Simulation summary

## Zr₂TaSiC₄ (P3m1), -1.5% biaxial strain in the (11-20) plane
MACE-MPA-0 (machine-learned potential) results
remark: without LO-TO splitting
top zone-centre optical mode: 647 1/cm

## Cd₂ZrN₂ (P3̄m1)
PET-OMAD-S (machine-learned potential) results
remark: without LO-TO splitting
top zone-centre optical mode: 564 1/cm

## PuRu₂ (Fd3̄m)
DFT-r2SCAN results
remark: doubtful; without LO-TO splitting
top zone-centre optical mode: 266 1/cm

## ScGaN2 (R-3m), -2% uniaxial strain along [0001]
DFT-PBEsol results
remark: without LO-TO splitting
top zone-centre optical mode: 647 1/cm

## gamma-tantalum oxynitride
DFT-r2SCAN results
remark: without LO-TO splitting
top zone-centre optical mode: 966 1/cm
observed: TaON (P21/c): highest zone-centre phonon 835 cm⁻¹ (powder, Raman at ambient conditions)

## Co₂NiAl (P4/mmm), -3% uniaxial strain along [110]
PET-OMat-S (machine-learned potential) results
remark: without LO-TO splitting
top zone-centre optical mode: 375 1/cm

## BaCuScSe₃ (Cmcm)
DFT-r2SCAN results
remark: without LO-TO splitting
top zone-centre optical mode: 248 1/cm

## TlAlS₂ (C2/c)
r2SCAN+rVV10 results
remark: without LO-TO splitting
top zone-centre optical mode: 499 1/cm

## CaIn₂Se₄ (Fd3̄m)
DFT-PBEsol results
remark: without LO-TO splitting
top zone-centre optical mode: 228 1/cm

## ordered SrHf₀.₅Zr₀.₅F₆ (C222)
PET-MAD-S 1.6 (machine-learned potential) results
remark: without LO-TO splitting
top zone-centre optical mode: 579 1/cm

## nickel monoboride (Cmcm), +1.5% shear strain between [010] and [100]
DFT-r2SCAN results
remark: without LO-TO splitting
top zone-centre optical mode: 796 1/cm

## zinc-blende silicon carbide
DFT-r2SCAN results
remark: without LO-TO splitting
top zone-centre optical mode: 799 1/cm
observed: highest zone-centre phonon 797.5 cm⁻¹ (3C (zinc blende), 292 K, FTIR reflectance)